DFT-LDA gives a neutral Cs vacancy in CsRbPtC2 (P3m1) (30-atom cell) a total spin moment per cell of 0.994 μ_B and a largest on-site spin moment of 0.103 μ_B.
r2SCAN meta-GGA gives Pd<sub>3</sub>Ag (Imm2, No. 44) an absorption cross section per unit volume of a small sphere in water from 400 to 700 nm of 19 μm²/μm³ and an absorption cross section per unit volume of a small sphere in water from 700 to 1350 nm of 4.5 μm²/μm³.
r2SCAN+SOC gives Sr4As2O (I4/mmm) an intrinsic electrical conductivity divided by the relaxation time at 900 K of 0.00071 ×10¹⁸ per Ω m s.
Measurements on Mg2Sn (Fm-3m) find a C44 of 36.6 GPa (sound velocities). revPBE predicts that cubic Mg<sub>2</sub>Sn has an elastic stiffness constant C<sub>33</sub> of 69.7 GPa, an elastic stiffness constant C<sub>44</sub> of 30.6 GPa and an elastic stiffness constant C<sub>66</sub> of 30.6 GPa.
r2SCAN meta-GGA gives Tl<sub>3</sub>Ga<sub>9</sub>O<sub>2</sub>S<sub>13</sub> (P-6, No. 174) an average QTAIM atomic volume of Tl of 31.0 Å^3, an average QTAIM atomic volume of Ga of 11.6 Å^3, an average QTAIM atomic volume of O of 14.9 Å^3 and an average QTAIM atomic volume of S of 28.6 Å^3.
r2SCAN+rVV10 with HSE06 band edges predicts that Cl on S's site in MoS2 (P63/mmc) (in the growth that favours it most) (remark: further charges may be stable; The perfect crystal gains by a distortion that a defect or a carrier set off in another calculation, so it is probably unstable at 0 K, and these numbers are for the undistorted form) has a formation energy ΔE<sub>f</sub> with the Fermi level at the center of the bandgap of 1.35 eV.
r2SCAN meta-GGA predicts that ordered TiCuGe<sub>0.5</sub>Si<sub>0.5</sub>As (P-4m2, No. 115) has an absorption cross section per unit volume of a small sphere in water from 400 to 700 nm of 11 μm²/μm³ and an absorption cross section per unit volume of a small sphere in water from 700 to 1350 nm of 4.4 μm²/μm³.
DFT-LDA predicts that Cu3SbSe4 (I-42m) has a density of states N(E) averaged over approximately E<sub>F</sub> ± 0.4 eV of 0.382 states/eV per atom.